Computed values

When tetragonal CdBaAsF in #129 is calculated with DD-r²SCANH with spin-orbit coupling, the computed energy band gap is 1.88 eV. We ran DFT (r2SCAN) on ReB2-type RuB$_2$ (under uniaxial strain of +2% in the [0001] direction) and found that its computed energy band gap is 0.00 eV. In the lab, unstrained RuB2 (Pmmn) shows a band gap of 0 eV (a metal, no gap).